Ba2 C1 Cl2 N2 [Cmce, orthorhombic] | DFT (PBE) | formation energy: -1.5 eV per atom
Rb [Im-3m], at 6 GPa | DFT (r2SCAN) | V/N: 47 Å3/atom [experimental value: Rb (Im-3m) at ambient pressure: volume 88.56 Å³/atom (90 K, diffraction)]
SrSc2Se4 [P2/m] | DFT (r2SCAN) | ε∞: 6.51
Cr1 P1 V1 [P4/nmm, tetragonal] | DFT (PBE) | largest atomic magnetic moment: 0.62 μ_B | magnetic polarization J: 0.00 T | absolute DOS spin polarization at EF: 0.0 % | energy gain of the FM state over the most stable alternative spin configuration: -17 meV per magnetic atom
Ba1 Cs1 Sb1 [P4/nmm, tetragonal] | r2SCAN+rVV10 | net magnetization: 0.0 μB/atom
Ba2 Fe2 O5 [Imma, orthorhombic] | DFT (r2SCAN) | mass per unit volume: 5.90 g cm⁻³ | decomposition energy ΔEd (compound minus competing phases): 1 meV/atom | crystal binding energy relative to isolated atoms: 5.39 eV per atom
LiGeBO4 [P63] | hybrid DFT (HSE06) | theoretical minimum direct band gap: 6.33 eV
Cr1 F8 H2 Na2 [C2/m, monoclinic] | r2SCAN+U | mass per unit volume: 2.97 g cm⁻³ | decomposition energy ΔEd (compound minus competing phases): -22 meV/atom
As4 Cl2 Cu2 S3 [P2_1/m, monoclinic], (001) facet | HSE06, with the vacuum from r2SCAN+rVV10 | surface ionisation potential at the HSE06 level: 6.48 eV | EA (HSE06, most stable surface): 3.88 eV
AgHgScI6 [P312] | r2SCAN+rVV10 | formation energy: -0.8 eV per atom
As1 Pr1 Pt1 [P6_3/mmc, hexagonal] | r2SCAN+rVV10 | largest principal plasma frequency: 2.59 eV | ħω_p,max − ħω_p,min: 0.49 eV
Ag4 As2 Li1 [R-3m, rhombohedral] | DFT (r2SCAN) | V/N: 18 Å3/atom
zinc-blende GaAs, -1.2% [110] uniaxial strain | HSE06@PBE | theoretical Eg (direct): 1.101 eV [experimental value: unstrained GaAs (zincblende, F-43m): band gap 1.42 eV (300 K, spectroscopic ellipsometry)]
InSiTe3 [P-31m] | r2SCAN+rVV10 | theoretical EP at the smallest direct gap: 0.02 eV | theoretical offset of the absorption edge above Eg: 0.65 eV
Nb2ReRu3Ge2 [Pn-3m] | DFT (r2SCAN) | mass per unit volume: 11.53 g cm⁻³ | crystal binding energy relative to isolated atoms: 6.17 eV per atom | total density of states (TDOS) at EF: 0.68 per eV per atom
F1 O2 Ta1 [Pmma, orthorhombic] | r2SCAN+rVV10 | V/N: 15 Å3/atom
Ag1 Nb1 O3 [Ima2, orthorhombic] | r2SCAN, averaged at 300 K | average hole effective mass: 4.39 m_0
Hf2PdH2 [I4/mmm] | DFT (PBEsol) | formation energy: -0.6 eV per atom
orthorhombic LiMnO2, u: 9.0, double counting: following, kelvin: 600 | PBEsol+DMFT at 600 K with U = 9 eV, paramagnetic | DMFT-calculated electronic gap of the paramagnet: 2.4 eV | maximum persistent local magnetic moment along one axis in the paramagnetic state (DMFT): 3.9 μ_B | maximum instantaneous local moment along a single axis (DMFT): 3.98 μ_B
H1 La1 Ni1 Si1 [I4_1md, tetragonal], element: H | DFT (PBE) | average H binding energy: 0.19 eV per atom | H-induced volumetric strain with respect to the empty framework: 1.5 % | E_hull of the fully H-depleted phase (that phase excluded from the hull): -28 meV/atom | abs(ΔV/V_empty) on insertion of its H: 1.5 % | average binding energy per H atom: 0.19 eV
Cr2 O4 Si1 [Fddd, orthorhombic] | PBE+U | largest atomic magnetic moment: 3.04 μ_B | magnetic polarization J: 0.00 T | energy gain of the FM state over the most stable alternative spin configuration: -90 meV per magnetic atom
rock-salt TiN [Fm-3m] | PW91 | V/N: 10 Å3/atom [experimental value: volume 9.51 Å³/atom (diffraction)]
CaAlSiH [P3m1] | PET-OMAD-S (machine-learned potential) | c44: 40.67 GPa | ν (Hill average): 0.218 | polycrystalline longitudinal sound velocity: 6.674 km/s | shear sound speed (polycrystalline): 4.008 km/s | θD^el: 516.2 K
cuprite Cu2O, -1% (001) biaxial strain | SCAN | hole conductivity effective mass (directional harmonic mean): 0.431 m_0 | total energy per atom referenced to zero strain: 0.224 meV/atom | avg. in-plane stress (+ = tension): -0.284 GPa [experimental value: unstrained Cu2O (Pn-3m): hole mass 0.56 m_e]
Al1 Nb1 O6 Sr2 [P4/mmm, tetragonal], (100) in-plane biaxial strain of -3%, no out-of-plane cell relaxation | DFT (PBEsol) (remark: doubtful) | hole conductivity effective mass (directional harmonic mean): 1.203 m_0
Cu [Fm-3m] | DFT (PBE) | density of states within about 0.2 eV of the Fermi energy: 0.304 states/eV per atom | mean Fermi velocity ⟨vF⟩: 10.91 10⁵ m/s | Drude ħω_p (rms average over x, y and z): 8.938 eV | ⟨ρλ⟩ (orientational average): 6.761 10⁻¹⁶ Ω m² [experimental value: plasma energy 9.3 eV (optical constants)]
ordered CdS0.5Te0.5 [P-4m2, tetragonal] | DFT (PBEsol) | lowest zone-centre optic mode frequency (negative when imaginary): 41.01 cm⁻¹ | κl,avg (300 K): 4.327 W m⁻¹ K⁻¹ | phonon thermal conductivity κph in the plane normal to c at 300 K: 4.671 W m⁻¹ K⁻¹ | κL,c(300 K): 3.639 W m⁻¹ K⁻¹ | mean phonon thermal conductivity κph at 300 K, excluding phonon-isotope scattering: 4.390 W m⁻¹ K⁻¹
Ca1 Ge2 Na5 Rh2 [P4mm, tetragonal] | DFT (r2SCAN) | ⟨ε2^inter⟩ (λ = 800–2500 nm): 21.6 | average 700–1350 nm optical absorption per particle volume for a small spherical nanoparticle in water: 9.5 μm² per μm³ | average 400–700 nm optical absorption per particle volume for a small spherical nanoparticle in water: 45.5 μm² per μm³
ordered Cs0.5Rb0.5NiI3 [P6_3/mmc, hexagonal] | r2SCAN+rVV10 | theoretical minimum direct band gap: 1.23 eV
ScCu2Al [Fm-3m], on the lattice of ScCu2Ga | DFT (LDA) | bulk elastic modulus: 137 GPa
Rb2CaMgF6 [Fm-3m] | DFT (r2SCAN) | mass per unit volume: 3.80 g cm⁻³ | decomposition energy ΔEd (compound minus competing phases): -14 meV/atom | crystal binding energy relative to isolated atoms: 4.70 eV per atom
Cu1 Ni2 Si1 [Fm-3m, cubic] | DFT (PBEsol) | lowest zone-centre optic mode frequency (negative when imaginary): 197.0 cm⁻¹